HSE06 gives MgCd$_{2}$Zn$_{3}$S$_{6}$ in P3m1 (ordered, space group P3m1, 29% unlike pairs) a lattice constant a of 3.965 Å, a lattice constant c of 19.59 Å, a density of 3.970 g/cm³ and a mean distance to the nearest neighbour of 2.402 Å. rev-vdW-DF2 gives SnO in Cmce a lattice constant a of 4.600 Å, a lattice constant b of 5.158 Å, a lattice constant c of 12.13 Å, a density of 6.217 g/cm³ and a mean distance to the nearest neighbour of 2.162 Å. As measured, SnO (P4/nmm) has a density of 6.45 g/cm³ (given as specific gravity). r2SCAN gives a substitutional O impurity at the F site (O$_{\mathrm{F}}$) in Rb$_{2}$ScAgF$_{6}$ in I4/mmm (1 out of 18) a lattice constant a of 6.155 Å, a lattice constant c of 8.833 Å, a mean distance from the doped site to its nearest neighbour of 1.958 Å and a change in volume per atom of -2.578 %. r2SCAN predicts that CuInSe$_{2}$ (copper indium diselenide) in P3m1 has a lattice constant a of 4.097 Å, a lattice constant c of 6.774 Å, a density of 5.671 g/cm³ and a mean distance to the nearest neighbour of 2.471 Å. In the lab, CuInSe2 (I-42d) shows a density of 5.75 g/cm³. r2SCAN predicts that Cd substituting for In in wurtzite InSb in P63mc (6.25% Cd) has a lattice constant a of 4.617 Å, a lattice constant c of 7.604 Å, a mean distance from the doped site to its 4 nearest neighbours of 2.810 Å and a change in volume per atom of -0.497 %. r2SCAN gives MoRhPt in I4mm a lattice constant a of 2.748 Å and a lattice constant c of 11.71 Å. PBEsol gives B2 MgY in Pm$\bar{3}$m a lattice constant a of 3.757 Å, a density of 3.545 g/cm³ and a mean distance to the nearest neighbour of 3.254 Å. In experiments on it, a = 3.79 Å (CsCl type, 298 K). MS2 predicts that Na$_{2}$ZnSn$_{2}$S$_{6}$ in Fdd2 has a lattice constant a of 13.085 Å, a lattice constant b of 23.640 Å and a lattice constant c of 7.322 Å. In the lab, it shows a = 12.951, b = 23.58, c = 7.285 Å (293 K, diffraction, on the paper's own axes). rev-vdW-DF2 predicts that InTe in Fm-3m has a lattice constant a of 6.240 Å. As measured, InTe (Fm-3m) has a = 6.16 Å (diffraction). HSE06 gives orthorhombic LuFeO$_{3}$ a lattice constant a of 5.554 Å, a lattice constant b of 7.605 Å, a lattice constant c of 5.225 Å, a density of 8.390 g/cm³, a mean distance to the nearest neighbour of 2.042 Å and a shortest distance between two atoms of 2.001 Å. As measured, it has a = 5.547, b = 7.565, c = 5.213 Å (diffraction, on the paper's own axes) and a density of 8.46 g/cm³ (single crystal, X-ray density, X-ray diffraction). r2SCAN gives a substitutional Sn impurity at the Mg site (Sn$_{\mathrm{Mg}}$) in BaMg$_{2}$Ag$_{4}$ in I4/mmm (1 out of 8) a lattice constant a of 7.342 Å, a lattice constant c of 5.831 Å, a mean distance from the doped site to its 10 nearest neighbours of 3.063 Å and a change in volume per atom of 0.228 %. PBEsol gives a 2D sheet of In$_{4}$S$_{5}$Br (dopants on mutually distant sites) a lattice constant a of 7.938 Å, a lattice constant b of 13.08 Å, a height between the outermost atoms of 7.633 Å and a shortest distance between the two Br atoms of 5.865 Å. r2SCAN gives RuPd$_{3}$Ge$_{4}$ in Pm (+3% biaxial strain parallel to (001)) a lattice constant a of 5.977 Å, a lattice constant b of 3.447 Å, a lattice constant c of 6.281 Å, a density of 9.121 g/cm³, a mean distance to the nearest neighbour of 2.495 Å and a shortest distance from Ru to its first shell of neighbours of 2.450 Å. HSE06 gives half-Heusler TiIrAs in F$\bar{4}$3m a lattice constant a of 5.877 Å, a density of 10.31 g/cm³, a mean distance to the nearest neighbour of 2.545 Å, a shortest distance from Ir to its first shell of neighbours of 2.545 Å and a longest distance from Ir to its first shell of neighbours of 2.545 Å. PBEsol gives CuHg2GaTe4 in I-4 a lattice constant a of 6.273 Å, a lattice constant c of 12.36 Å, a density of 7.132 g/cm³ and a mean distance to the nearest neighbour of 2.625 Å. HSE06 predicts that Cd$_{6}$HgS$_{6}$Se in R3m has a lattice constant a of 4.191 Å, a lattice constant c of 71.86 Å, a density of 5.223 g/cm³ and a mean distance to the nearest neighbour of 2.556 Å. PBEsol gives Fe$_{2}$IrAl$_{3}$ in P4/mmm a lattice constant a of 2.900 Å, a lattice constant c of 8.642 Å, a density of 8.792 g/cm³, a mean distance to the nearest neighbour of 2.488 Å and a mean distance from Ir to its 14 nearest neighbours of 2.723 Å. r2SCAN gives a substitutional Y impurity at the Nb site (Y$_{\mathrm{Nb}}$) (6-fold site) in Nb$_{3}$B$_{2}$ in P4/mbm (1 out of 18) a lattice constant a of 6.244 Å, a lattice constant c of 3.320 Å, a mean distance from the doped site to its 6 nearest neighbours of 2.576 Å and a change in volume per atom of 1.954 %. HSE06+D3 predicts that ordered Ti$_{0.25}$Zr$_{0.75}$SSe in P3m1 (under uniaxial strain of +1% in the [1$\bar{1}$00] direction) has a lattice constant a of 7.366 Å, a lattice constant c of 6.102 Å, a density of 4.461 g/cm³, a mean distance to the nearest neighbour of 2.529 Å, a shortest distance from S to its first shell of neighbours of 2.452 Å and a longest distance from S to its first shell of neighbours of 2.549 Å. r2SCAN+D3(BJ) predicts that C$_{2}$F$_{6}$Hg$_{2}$O$_{6}$S$_{2}$ in P$\bar{1}$ (P = 1.5 GPa) has a lattice constant a of 4.931 Å, a lattice constant b of 5.202 Å, a lattice constant c of 9.470 Å, a density of 4.843 g/cm³, a mean distance to the nearest neighbour of 1.479 Å and a shortest distance from F to its first shell of neighbours of 1.324 Å. r2SCAN+D3(BJ) gives LiH$_{3}$O$_{2}$ in C2/m a lattice constant a of 7.250 Å, a lattice constant b of 8.197 Å and a lattice constant c of 3.121 Å. Measurements on LiH3O2 (C2/m) find a = 7.37, b = 8.26, c = 3.19 Å (diffraction, on the paper's own axes). r2SCAN predicts that Sc$_{2}$HfIn$_{3}$ in P4/mmm has a lattice constant a of 3.177 Å, a lattice constant c of 12.99 Å, a density of 7.760 g/cm³ and a mean distance to the nearest neighbour of 3.119 Å. PBEsol gives BaLaPt$_{4}$ in F$\bar{4}$3m a lattice constant a of 7.809 Å, a density of 14.74 g/cm³ and a mean distance to the nearest neighbour of 2.917 Å. r2SCAN predicts that Fr$_{4}$CdP$_{2}$ in R$\bar{3}$m has a lattice constant a of 6.362 Å, a lattice constant c of 28.68 Å, a density of 5.285 g/cm³ and a mean distance to the nearest neighbour of 3.140 Å.